Compound; Symmetry; System; Functional; Magnetic moment [Bohr magnetons per atom]; lab value
potassium perruthenate (KRuO4); No. 88; -; DFT-r2SCAN; 0.00; -
MnFe2Al; No. 123; -; DFT-r2SCAN; 2.01; MnFe2Al (Fm-3m): saturation moment per atom 0.3425 μB (2 K, spontaneous magnetization)
AgCuPdF6; P42nm; -; r2SCAN+U; 0.00; -
Gd2CoGa8; No. 123; -; DFT-r2SCAN; 0.00; -
SiAs3; No. 166; -; DFT-r2SCAN; 0.00; -
MgBeSe2; No. 33; -; r2SCAN+rVV10; 0.00; -
BaCoNi3O8; No. 166; -; WC; 0.07; -
ZnGa2SiS6; No. 30; -; r2SCAN+rVV10; 0.00; -
CuCoRhS4; No. 91; -; DFT-r2SCAN; 0.00; -
NaLi2NpBr8; No. 2; -; r2SCAN+rVV10; 0.00; -
manganese aluminum (MnAl); No. 221; +1.5% strain applied along the [111] axis; DFT (LDA); 0.88; -
Ca4MnFe3O10; No. 14; -; r2SCAN+U; 0.00; -